Y5CoLi4 (space group P4/mmm) | PBEsol+DMFT | electronic specific heat coefficient 38.59 mJ/(mol K²)
Ca2SnS4 (space group Pbam, #55) | r²SCAN+rVV10, quasi-harmonic to first order, at constant pressure, with the electrons' part, if any | heat capacity at constant pressure at room temperature (r2SCAN) 163.1 J/(mol K)
Ti2VFe (space group P4/mmm, #123) | r²SCAN | E_above_hull 18 meV atom⁻¹ | cohesive energy 4.78 eV atom⁻¹ | DOS at EF 0.74 per eV per atom | bare Sommerfeld coefficient 7.00 mJ/(mol K²) | D_calc 5.87 g/cm³
CaRh3GeSi (space group P-6m2, #187) | r²SCAN | E_above_hull 27 meV atom⁻¹ | cohesive energy 5.35 eV atom⁻¹ | DOS at EF 0.30 per eV per atom | bare Sommerfeld coefficient 4.26 mJ/(mol K²) | D_calc 7.50 g/cm³
RbSeH (space group P21/m, #11) | r²SCAN+rVV10 | lattice vibrational entropy at 50 K 27.6 J/(mol K) | lattice vibrational entropy at 100 K 57.3 J/(mol K) | lattice vibrational entropy at 200 K 95.1 J/(mol K) | lattice vibrational entropy at 298 K 119.7 J/(mol K) | lattice vibrational entropy at 600 K 165.0 J/(mol K) | lattice vibrational entropy at 1000 K 199.8 J/(mol K)
NbCrMnAl (space group F-43m) | r²SCAN | E_above_hull 37 meV atom⁻¹ | cohesive energy 4.37 eV atom⁻¹ | DOS at EF 0.02 per eV per atom | bare Sommerfeld coefficient 0.24 mJ/(mol K²) | D_calc 6.77 g/cm³
MoAlSb (space group I4mm, #107) | PBEsol+DMFT | electronic specific heat coefficient 0.948 mJ/(mol K²)
YCrNbO6 (space group Pc) | PET-OMat, harmonic, at constant volume, on a structure that the potential relaxed and DFT didn't | constant-volume heat capacity CV at 298 K (MLIP, harmonic approximation) 171.9 J/(mol K)
a-La–Zr–Al–Hf–O (11 at.% La, 10.6 at.% Zr, 8.8 at.% Al, 6.2 at.% Hf and 63.4 at.% O) | r²SCAN+rVV10 (remark: a learned potential made the glass) | lattice vibrational entropy at room temperature 2.42 k_B per atom | ZPE 67.7 meV atom⁻¹
Y2CuGa (space group Fm-3m, #225) | GGA-PBEsol | min. optical phonon freq. at Γ (imag. as negative) 76.21 cm-1 | average linear thermal expansion coefficient at room temperature 12.38 10⁻⁶/K | average Grüneisen parameter at room temperature 1.440 | molar heat capacity at constant pressure and 300 K 100.68 J/(mol K) | entropy at 298.15 K 174.12 J/(mol K)
Mg4Pd3Sn8 (space group P-4m2, #115) | r²SCAN | E_above_hull 111 meV atom⁻¹ | cohesive energy 3.26 eV atom⁻¹ | DOS at EF 0.43 per eV per atom | bare Sommerfeld coefficient 15.0 mJ/(mol K²) | D_calc 6.64 g/cm³ | SOC-corrected formation energy -0.242 eV atom⁻¹
TiVAl6 (space group P4/mmm, #123) | r²SCAN | E_above_hull 74 meV atom⁻¹ | cohesive energy 4.18 eV atom⁻¹ | DOS at EF 0.43 per eV per atom | bare Sommerfeld coefficient 8.00 mJ/(mol K²) | D_calc 3.55 g/cm³
Sr3Zn2P4 (space group C2/m, #12) | r²SCAN | isochoric heat capacity CV at T = 50 K 64.8 J/(mol K) | isochoric heat capacity CV at T = 100 K 140.4 J/(mol K) | isochoric heat capacity CV at T = 200 K 194.4 J/(mol K) | isochoric heat capacity CV at T = 298 K 209.7 J/(mol K) | isochoric heat capacity CV at T = 600 K 220.5 J/(mol K) | isochoric heat capacity CV at T = 1000 K 223.2 J/(mol K)
La10Y9S27 (space group C2/m, #12) | r²SCAN | E_above_hull 0.0 meV atom⁻¹ | cohesive energy 5.90 eV atom⁻¹ | DOS at EF 0.10 per eV per atom | bare Sommerfeld coefficient 11.0 mJ/(mol K²) | D_calc 4.59 g/cm³
Ag | r²SCAN | E_above_hull 0.0 meV atom⁻¹ | cohesive energy 2.87 eV atom⁻¹ | DOS at EF 0.26 per eV per atom | bare Sommerfeld coefficient 0.61 mJ/(mol K²) | D_calc 10.36 g/cm³ [expt.: cohesive energy 2.95 eV per atom (at 0 K), Sommerfeld coefficient 0.646 mJ/(mol K²) (low-temperature specific heat), density 10.5 g/cm³ (cubic close-packed)]
Ti2Ir2Co2CdGa (space group P-4m2, #115), on the lattice of Ti2Ir2Co2ZnGa | PBEsol+DMFT | electronic specific heat coefficient 28.552 mJ/(mol K²)
Ca2Al2SiO7 (space group P21, #4) | r²SCAN | isochoric heat capacity CV at T = 50 K 26 J/(mol K) | isochoric heat capacity CV at T = 100 K 80 J/(mol K) | isochoric heat capacity CV at T = 200 K 158 J/(mol K) | isochoric heat capacity CV at T = 298 K 204 J/(mol K) | isochoric heat capacity CV at T = 600 K 265 J/(mol K) | isochoric heat capacity CV at T = 1000 K 286 J/(mol K) [expt.: Ca2Al2SiO7 (P-421m): heat capacity 49.09 cal/(mol K) (298 K)]
Y2ScPd3 (space group P-3m1, #164) | r²SCAN | E_above_hull 44 meV atom⁻¹ | cohesive energy 4.97 eV atom⁻¹ | DOS at EF 0.60 per eV per atom | bare Sommerfeld coefficient 8.46 mJ/(mol K²) | D_calc 7.39 g/cm³
Sr3Cu2Fe2O5S2 (space group I4/mmm, #139) | r²SCAN | lattice vibrational entropy at 50 K 39 J/(mol K) | lattice vibrational entropy at 100 K 125 J/(mol K) | lattice vibrational entropy at 200 K 277 J/(mol K) | lattice vibrational entropy at 298 K 391 J/(mol K) | lattice vibrational entropy at 600 K 616 J/(mol K) | lattice vibrational entropy at 1000 K 791 J/(mol K)
Co4Ni5Pt (space group Amm2) | PBEsol+DMFT | electronic specific heat coefficient 196.3 mJ/(mol K²)
Ni6PtSb (space group P-6m2) | r²SCAN | E_above_hull 63 meV atom⁻¹ | cohesive energy 4.58 eV atom⁻¹ | DOS at EF 1.36 per eV per atom | bare Sommerfeld coefficient 25.60 mJ/(mol K²) | D_calc 11.38 g/cm³ | SOC-corrected formation energy -0.056 eV atom⁻¹
Ti2Ag3 (space group I4/mmm, #139), at 5 GPa | PBEsol+DMFT | electronic specific heat coefficient 24.140 mJ/(mol K²)
Sc5GeTe5 (space group C2/m, #12) | r²SCAN+rVV10, harmonic, at constant volume | r2SCAN harmonic phonon heat capacity at 298 K 262 J/(mol K)
TaFe (space group R-3m, #166) | r²SCAN | E_above_hull 1 meV atom⁻¹ | cohesive energy 6.40 eV atom⁻¹ | DOS at EF 0.77 per eV per atom | bare Sommerfeld coefficient 3.64 mJ/(mol K²) | D_calc 13.51 g/cm³ | SOC-corrected formation energy -0.097 eV atom⁻¹
ScAuIn (space group F-43m, #216) | GGA-PBEsol | min. optical phonon freq. at Γ (imag. as negative) 133.3 cm-1 | average linear thermal expansion coefficient at room temperature 11.12 10⁻⁶/K | average Grüneisen parameter at room temperature 1.691 | molar heat capacity at constant pressure and 300 K 75.48 J/(mol K) | entropy at 298.15 K 121.05 J/(mol K)
ScMo5 (space group C2/m, #12), at 12 GPa | PBEsol+DMFT | electronic specific heat coefficient 9.540 mJ/(mol K²)
NiSe2 (space group C2/m), +2.4% biaxial strain in the (001) plane | PBEsol+DMFT | electronic specific heat coefficient 4.968 mJ/(mol K²) [expt.: unstrained NiSe2 (Pa-3): Sommerfeld coefficient 8.49 mJ/(mol K²) (by heat capacity)]
Mg5Pt2 (space group Ibam, #72) | r²SCAN | E_above_hull 11 meV atom⁻¹ | cohesive energy 3.50 eV atom⁻¹ | DOS at EF 0.38 per eV per atom | bare Sommerfeld coefficient 6.30 mJ/(mol K²) | D_calc 6.69 g/cm³ | SOC-corrected formation energy -0.637 eV atom⁻¹
BaTiCuAs2 (space group I-4m2, #119) | r²SCAN | E_above_hull 0.0 meV atom⁻¹ | cohesive energy 4.24 eV atom⁻¹ | DOS at EF 0.59 per eV per atom | bare Sommerfeld coefficient 7.00 mJ/(mol K²) | D_calc 5.86 g/cm³
MoCrIr6 (space group P4/mmm, #123), -4.5% uniaxial strain along [100] | PBEsol+DMFT | electronic specific heat coefficient 38.656 mJ/(mol K²)
Co2PtNi3Al6 (space group P2/m, #10), (100) slab, 12.2 Å film | PBEsol+DMFT | electronic specific heat coefficient 24.40 mJ/(mol K²)
La6Pd13Zn4 (space group Im-3m, #229) | r²SCAN | lattice vibrational entropy at 50 K 152 J/(mol K) | lattice vibrational entropy at 100 K 414 J/(mol K) | lattice vibrational entropy at 200 K 766 J/(mol K) | lattice vibrational entropy at 298 K 987 J/(mol K) | lattice vibrational entropy at 600 K 1382 J/(mol K) | lattice vibrational entropy at 1000 K 1674 J/(mol K)